Computed values

Tm$_5$Si$_2$Sb$_2$ in Cmce, No. 64, neutral vacant Sb site, Sb-rich | DFT-r2SCAN | unrelaxed formation energy: 4.01 eV
CuRhF$_6$ in P$\bar{3}$1c, No. 163 | DFT-r2SCAN | energy above hull: 9 meV/atom | cohesive energy: 3.60 eV/atom | density: 5.19 g/cm³
Ca$_4$RuSi in P4/nmm, No. 129 | DFT-r2SCAN | density: 2.51 g/cm³ | cohesive energy: 3.56 eV/atom
Y$_4$Te$_3$Se in R$\bar{3}$m, No. 166 | DFT-HSE06 | calculated band gap: 0.00 eV
C$_{10}$H$_{10}$Br$_2$CdN$_2$S$_2$ in Fdd2, No. 43 | r²SCAN+rVV10 shifted to the HSE06 gap | refractive index at long wavelengths: 1.89 | electronic permittivity: 3.57 | refractive index at 589 nm: 1.97 | birefringence at long wavelengths: 0.177 | birefringence at 589 nm: 0.207 | Abbe number: 14
MnNi$_6$Ga in P$\bar{6}$m2, No. 187 | optB88-vdW | net magnetic moment: 0.64 μB per atom
Ni$_2$PdSn in Fm$\bar{3}$m, No. 225, Mössbauer hyperfine parameters of 119Sn | DFT-r2SCAN | isomer shift against CaSnO3 or SnO2 (Sn): 1.37 mm/s | quadrupole splitting (Sn): 0.00 mm/s
KBi3O4Cl2 in Amm2 | DFT-HSE06 | calculated least direct gap: 3.70 eV | calculated band gap with spin-orbit coupling: 3.15 eV | calculated least direct gap with spin-orbit coupling: 3.43 eV
Bi7Ta3O18 in C2/m | DFT-r2SCAN | elastic constant (C46): 12.4 GPa
Bi2SSeTe in P2_1/m, monoclinic | r²SCAN+D3(BJ) | formation energy: -0.39 eV per atom
PtSi$_{64}$ in R$\bar{3}$m, No. 166, interstitial Mg atom | DFT-r2SCAN (remark: with the framework broken) | binding energy of one added Mg atom: -1.57 eV
SrGe$_2$VO$_7$ in C2, No. 5 | r²SCAN+U shifted to the HSE06 gap | onset of direct absorption at 1 per μm: 3.35 eV | calculated onset above band gap: 0.07 eV | onset of direct absorption at 10 per μm: 3.44 eV | direct absorption at 589 nm: 0.00 per μm | efficiency of an ideal solar cell 0.5 μm thick by direct absorption: 1.3 %
D03 Fe3Ga in Fm-3m | r²SCAN+D3 | net magnetic moment: 1.90 μB per atom
Th$_5$Ge$_4$As in Immm, No. 71 | Eliashberg theory (on r²SCAN's linear response, with PBEsol's spin-orbit correction) | Sommerfeld coefficient γ in r2SCAN, with any correction for spin-orbit coupling: 12.35 mJ/(mol K²) | superconducting temperature by anisotropic Eliashberg theory in r2SCAN, with any correction for spin-orbit coupling: 0.0 K | electron-phonon coupling λ: 0.25 | superconducting temperature by isotropic Eliashberg theory: 0.0 K | product of λ and the phonons' mean square energy in r2SCAN, with any correction for spin-orbit coupling: 72 meV² | logarithmic mean energy of the phonons that couple in r2SCAN, with any correction for spin-orbit coupling: 15.1 meV
CsSc$_5$S$_8$ in C2/m, No. 12 | DFT-r2SCAN | mean Bader basin volume (Cs): 35.9 Å³ | mean Bader basin volume (Sc): 10.1 Å³ | mean Bader basin volume (S): 29.7 Å³
Ta$_3$Nb$_2$Fe$_2$ in I4/mmm, No. 139 | DFT-r2SCAN | mean Bader charge (Ta): 0.49 e | mean Bader charge (Nb): 0.06 e | mean Bader charge (Fe): -0.79 e
Mo$_2$S$_3$ in P2$_1$/m, No. 11 | DFT-PBEsol | volume: 15.9 Å³ per atom [experiment: volume = 16.48 Å³/atom (diffraction)]
KPt$_2$Se$_3$ in R$\bar{3}$m, No. 166 | DFT-r2SCAN | lowest optical phonon at the zone centre (negative if imaginary): 52.21 cm⁻¹
Ge3Si6C in R3m, (11-20) surface, 7.5 Å film | DFT (LDA) (remark: doubtful: the cells may differ in a second way, such as a distortion that only some of them made, so their differences needn't come from the stated change) | work function: 4.91 eV
Sr$_2$Cu$_2$CoO$_2$Se$_2$ in I4/mmm, No. 139 | r²SCAN and PBEsol+U | static dielectric constant: 19.1
ScCoIrAl in F$\bar{4}$3m, No. 216 | DFT-r2SCAN | nearest neighbours (Co–Al): 2.65 Å | nearest neighbours (Sc–Co): 2.65 Å | nearest neighbours (Sc–Ir): 2.65 Å
Y$_2$Zn$_5$Al$_3$ in Ibam, No. 72 | DFT-r2SCAN | absorption of a small sphere in water (400 to 700 nm): 13 μm²/μm³ | absorption of a small sphere in water (700 to 1350 nm): 6.4 μm²/μm³
marcasite FeTe2 in Pnnm, Te vacancy | r²SCAN with HSE06 band edges (remark: further charges may be stable) | zero phonon line (hole capture at charge -2): 0.65 eV | relaxation energy (hole capture at charge -2): 0.11 eV | mean phonon energy (hole capture at charge -2): 22 meV | lower bound on the Huang Rhys factor (hole capture at charge -2): 5.3 | classical barrier to nonradiative capture (hole capture at charge -2): 0.63 eV | emission peak if radiative (hole capture at charge -2): 0.54 eV
CaGa$_2$S$_4$ in Fddd, No. 70, vacant S site, site 32h at 0.0 0.25 0.67, in the growth that favours it most | r²SCAN with HSE06 band edges (remark: further charges may be stable) | formation energy with Fermi level at valence band top (charge +2): -1.44 eV | formation energy with Fermi level at valence band top (charge +1): 0.58 eV | formation energy with Fermi level at valence band top (charge 0): 1.90 eV | formation energy with Fermi level at valence band top (charge -1): 4.93 eV | formation energy with Fermi level at valence band top (charge -2): 8.17 eV
LaC in C2/m, No. 12 | r²SCAN+rVV10 | calculated band gap: 0.00 eV
CuAl2O4 in I41/amd | DFT-HSE06 | calculated least direct gap: 3.15 eV | density: 4.62 g/cm³ | energy above competing phases: 25 meV/atom [experiment: CuAl2O4 (spinel, Fd-3m): density = 4.55 g/cm³ (X-ray density)]
Ba$_4$YIr$_3$O$_{12}$ in C2/m, No. 12 | DFT-r2SCAN | Curie Weiss temperature: -3.9 K
Fr$_3$Mn$_2$Cl$_8$ in C2/m, No. 12 | r²SCAN+U+rVV10 | magnetisation: 0.24 T | spin polarisation at Fermi level: 100 %
LaNi2Cu in R-3m | DFT-r2SCAN | shear modulus: 32.5 GPa | Young's modulus: 89.1 GPa | Poisson ratio: 0.37 | density: 8.55 g/cm³ | hydrostatic bulk modulus: 114 GPa | universal anisotropy index: 0.47
CdZnIn4O8 in R3m | DFT-r2SCAN | nearest neighbours (Zn–O): 2.09 Å | nearest neighbours (In–O): 2.10 Å | nearest neighbours (Cd–O): 2.16 Å
Cu$_2$CdPbS$_2$Se$_2$ in Fmm2, No. 42 | PET-OMat-S (machine-learned potential) | bulk modulus: 54 GPa
YBiO2S in P3m1 | DFT-r2SCAN | powder d: 20.7 pm/V | largest d with pump and harmonic polarised alike: 30.9 pm/V | Miller ratio: 0.120 pm/V